r2SCAN shifted to the HSE06 gap gives BiNa4KO5 [C2/m] a refractive index at 589 nm (along b) of 1.93, a refractive index at 589 nm (at 8° from a) of 1.95 and a refractive index at 589 nm (nearly perpendicular to the ab plane) of 1.98.

r2SCAN with HSE06 band edges gives the indium self-interstitial in normal spinel In2MgS4 (remark: further charges may be stable) a zero phonon line (hole capture at charge +2) of 1.43 eV, a relaxation energy (hole capture at charge +2) of 0.40 eV, a mean phonon energy (hole capture at charge +2) of 35 meV, a lower bound on the Huang Rhys factor (hole capture at charge +2) of 11.7, a classical barrier to nonradiative capture (hole capture at charge +2) of 0.65 eV and an emission peak if radiative (hole capture at charge +2) of 1.02 eV.

r2SCAN meta-GGA predicts that ZnNaKP2O7 [P21/c] has a hole mass (along b) of 4.4 m_e and a hole mass (at 19° from c) of 45 m_e.

r2SCAN+rVV10 predicts that P-3m1 Sb2Te(0001) on P-3m1 SrMg2N2(0001) has a shortest distance across of 3.00 Å and an interface dipole of 0.99 eV.

r2SCAN+rVV10 and r2SCAN gives AgK2Sb [Cmcm] a strongest infrared line of 81 cm-1, a strongest infrared line's intensity of 80.6 km/mol, a total infrared intensity of 330 km/mol and a highest polar longitudinal frequency of 203 cm-1.

r2SCAN meta-GGA predicts that the silicon-silicon pair (Si_Ga–Si_Ga) in cubic GaAs has a lowest energy found relative to the nearest pair (charge +2, 5.67 Å apart) of -0.11 eV.

r2SCAN meta-GGA gives GaPt3Ca2 [R-3m] a bulk modulus of 127 GPa.

DFT (PBEsol) predicts that Ba2Ag2ZnO2Se2 [I4/mmm] has a computed band gap of 0.36 eV.

r2SCAN meta-GGA gives Rh2NiY4 [R-3m] a mean Bader basin volume (Y) of 16.9 Å³, a mean Bader basin volume (Ni) of 21.3 Å³ and a mean Bader basin volume (Rh) of 33.7 Å³.

r2SCAN meta-GGA gives Pd3Ca2Ge [R-3m] a phonon-limited resistivity at 300 K of 13.0 μΩ cm.

r2SCAN meta-GGA predicts that PdRhTiMg [F-43m] has a volume of 15.1 Å³/atom.

r2SCAN meta-GGA gives Rh6SrSb3As [P-6m2] a states at the Fermi level of 0.57 per eV per atom.

r2SCAN meta-GGA gives ordered Sn0.5Ge0.5Se [Pmc21] an electronic permittivity by r2SCAN of 14.21.

r2SCAN meta-GGA predicts that Ga4In3MgSr2 [P-4m2] has a reflectance (450 nm) of 59 %, a reflectance (550 nm) of 59 %, a reflectance (633 nm) of 58 % and a reflectance (650 nm) of 56 %.

r2SCAN meta-GGA gives Rb3Ag2PdF9 [P-3m1] a states at the Fermi level of 0.15 per eV per atom.

r2SCAN meta-GGA gives the (10-10) facet of AlCu5 [P-62m] (3.8 Å film) a density of states within about 0.2 eV of the Fermi level of 0.336 states/eV per atom.

HSE06 hybrid DFT predicts that oxygen at the arsenic position in LaAs2 [P21/c] (site 4e at 0.46 0.15 0.67) has a transition level above valence band (0/-1) of 0.01 eV and a transition level below conduction band (0/-1) of 0.39 eV.

r2SCAN+U predicts that NiMgLa2O6 [R-3] (at 300 K) has a cubic forces at classical thermal displacements percent of harmonic of 13, a four phonon percent of heat carrying phonons scattering of 16 and a tunnelling percent of conductivity of 12.

r2SCAN meta-GGA gives In2CuNi3Hf2 [P3m1] a bulk modulus of 150 GPa.

r2SCAN+rVV10+SOC predicts that titanium at the zirconium position in ZrTl2S3 [P21/m] (1 in 4) has a substitution energy of 1.12 eV.

r2SCAN meta-GGA predicts that BiIn5Mg6 [Cmmm] has an electrons per atom (filled shells, Bi 6p) of 3.9 and a band centre from the Fermi level (filled shells, Bi 6p) of -3.28 eV.

PBEsol+DMFT gives zinc at the gallium position in Ga2MnSbO8 [Cmmm] (1 in 4) a largest lasting moment of a d shell in the paramagnet of 2.655 μB and a largest instantaneous moment of a d shell of 2.968 μB.

HSE06 hybrid DFT gives OsFeTlO6 [P312] a computed band gap of 0.00 eV.

r2SCAN with HSE06 band edges gives an aluminum-on-lithium antisite defect in Al3LiCs2F12 [R-3m] (remark: further charges may be stable) a zero phonon line (hole capture at charge 0) of 7.82 eV, a relaxation energy (hole capture at charge 0) of 2.11 eV, a mean phonon energy (hole capture at charge 0) of 55 meV, a lower bound on the Huang Rhys factor (hole capture at charge 0) of 38.7, a classical barrier to nonradiative capture (hole capture at charge 0) of 3.86 eV and an emission peak if radiative (hole capture at charge 0) of 5.71 eV.

rVV10 predicts that C16H24I4CuN2 [C2] (remark: doubtful: the gap is so narrow that the bands may be inverted) has a hole mass (harmonic mean over directions) of 3.871 m_e.

TASK predicts that GeAs2 [Pa-3] has a reflectance at 589 nm of 51.97 %, a refractive index at 589 nm of 3.709, an extinction coefficient at 589 nm of 2.952, a refractive index at 193 nm of 1.399 and an extinction coefficient at 193 nm of 2.877.

r2SCAN+U gives Ni2MgO4 [Cm] a formation energy of -1.54 eV/atom.

r2SCAN + SOC gives C6H11NO3 [P21] a valence spin splitting of 0.00 meV and a conduction spin splitting of 0.00 meV.

r2SCAN meta-GGA predicts that pyrite-type ZnSe2 (at 300 K) has a frequency below which heat is carried (50%) of 37 cm-1 and a frequency below which heat is carried (90%) of 120 cm-1.

r2SCAN+rVV10 gives V2TaTe6 [C2/m] a shear modulus of 21.6 GPa, a Young's modulus of 53.7 GPa, a Poisson ratio of 0.24, a density of 7.36 g/cm³, a hydrostatic bulk modulus of 33.2 GPa and a universal anisotropy index of 1.3.

r2SCAN meta-GGA predicts that CrAg2O4 [Fd-3m] has a volume of 13.0 Å³/atom. Experimentally, CrAg2O4 (Pnma) has a volume of 13.99 Å³/atom (diffraction).

DFT (PBEsol) predicts that Zn3FeY4 [P4/mmm] has a transverse speed of sound in a polycrystal of 2.237 km/s and an elastic Debye temperature of 269.9 K.